Simulation summary

formula  space group  system  theory  V/N [A^3/atom]  observed
antimony(III) oxide (Sb2O3)  Pnma  -  r²SCAN  18.5  Sb2O3 (Fd-3m): volume = 17.34 Å³/atom (diffraction)
Ho2CBi  P63/mmc  -  r²SCAN  22.2  -
Al2As2InN  I-4m2  +2% biaxial strain in the (001) plane  LDA  18.7  -
Br2Cl4NbRb  P-1  -  PBEsol  29.5  -
H2I2Lu2Se  Imm2  -  r2SCAN+D3  21.3  -
CuTeTl  P2_13  -  r2SCAN+rVV10  27.1  -
sodium auride (NaAu)  Fd-3m  -  PBEsol  19.3  -
monoclinic AlNbO4  C2/m  -  r²SCAN  11.8  -
rock salt zirconium carbide  Fm-3m  +1.5% biaxial strain in the (001) plane  r²SCAN  13.4  unstrained ZrC (Fm-3m): volume = 12.98 Å³/atom (298 K, diffraction)
A15 IrV3  -  -  PBEsol  13.2  volume = 13.70 Å³/atom (diffraction)
Ag11MnO2  C2/m  -  r²SCAN  15.8  -
CrO6Sc2  C222  -  r²SCAN  15.8  -
Ba2HgPd2  Immm  -  r2SCAN+rVV10  27.0  -
PbSeO3  P21/m  -  r2SCAN+rVV10  15.5  volume = 16.00 Å³/atom (diffraction)
FeMgO2  C2/m  -  r2SCAN+U  9.8  -
TiMoN2  P63/mmc  -  r²SCAN  9.8  -
trinickel boride (Ni3B)  I-4  -  r²SCAN  9.1  Ni3B (Pnma): volume = 9.48 Å³/atom (293 K, diffraction)
Al3B4Be5  I-42m  -  PBE  9.7  -
EuInPt3  R-3m  -  PBE  20.2  -
Al4Ti  C2/m  -  EAM (force field)  17.0  -
CdZnMo2O8  P2  -0.8% biaxial strain in the (100) plane  PET-OMat-S (machine-learned potential)  12.1  -
IrN2Sr2  I4/mmm  -  r²SCAN  19.1  -
rock salt titanium nitride  Fm-3m  -  GFN1-xTB (tight binding)  9.2  volume = 9.49 Å³/atom (diffraction)
TcO(SO4)·H2O  P-1  -  r²SCAN  11.5  -
barium tellurate (BaTeO4)  C2/c  -  r²SCAN  17.0  BaTeO4 (P21/c): volume = 16.71 Å³/atom (295 K, diffraction)
elpasolite BiCs2F6Na  Fm-3m  -  PBE0  19.8  volume = 19.40 Å³/atom (diffraction)
Ruddlesden-Popper strontium orthotitanate  -  at 2 GPa  rigid-ion Morse (force field)  13.6  Sr2TiO4 (I4/mmm) at ambient pressure: volume = 13.58 Å³/atom (diffraction)
NiPdRaSi2  Pbcm  -  r2SCAN+rVV10  21.7  -
As8O11  P1  -  r²SCAN  17.4  -
MgO4Zn3  Pm-3m  -  SCAN  9.6  -
In3P2As  I-4m2  -  GFN1-xTB (tight binding)  27.0  -
Ag2NaS4Sb  I222  -  r2SCAN+rVV10  23.3  -